Computed values

With r2SCAN, we obtain for La3In2Al (P-3m1, No. 164) a mean atomic volume of 30.0 Å³ per atom.
In the lab, Li4Sr3Ge2N6 (C2/m) shows a volume of 12.94 Å³/atom (diffraction). Calculations on Li4Sr3Ge2N6 (C2/m) with LDA yield a mean atomic volume of 12.5 Å³ per atom.
With PBEsol+D3(BJ), we obtain for Cs2Sr2PAs (P4mm) a mean atomic volume of 36.2 Å³ per atom.
Calculations on In3Al2B2N7 (I4mm) (at 9 GPa) with PET-MAD-S 1.6 (machine-learned potential) yield a mean atomic volume of 9.8 Å³ per atom.
Calculations on SrZnNiSi2N (F222, No. 22) with r2SCAN yield a mean atomic volume of 15.5 Å³ per atom.
Calculations on Al4NP2As (R3m, No. 160) (under an applied pressure of 6 GPa) with r2SCAN yield a mean atomic volume of 17.4 Å³ per atom.
As measured, unstrained RhSn2 (I4/mcm) has a volume of 19.25 Å³/atom (diffraction). Calculations on RhSn2 (I4/mcm, No. 140) (-1% isotropic strain within the (001) plane) with TM yield a mean atomic volume of 19.1 Å³ per atom.
With r2SCAN, we obtain for TiNbSnC (P-3m1) a mean atomic volume of 15.4 Å³ per atom.